1. Ba8Bi3C6H6Te3I4F15 (P3): rev-vdW-DF2 E_form -2.2 eV atom⁻¹
2. RuCo3Y3 (#63): r²SCAN E_form -0.2 eV atom⁻¹
3. Au5SbS4 (#57): r2SCAN+rVV10 E_form -0.1 eV atom⁻¹
4. β-TiBa2O4: MS2 E_form -3.1 eV atom⁻¹; vs experimental value: formation enthalpy = -2243 kJ/mol, or -3.321 eV per atom
5. HgCd4S2Te3 (R3m): MACE-MPA-0 (machine-learned potential) E_form -0.4 eV atom⁻¹
6. Bi7As9O23 (P1): r2SCAN+rVV10 E_form -1.3 eV atom⁻¹
7. MoTiGdO6 (#14): r2SCAN+U E_form -3.0 eV atom⁻¹
8. BiAuOSe (P21): r²SCAN E_form -0.6 eV atom⁻¹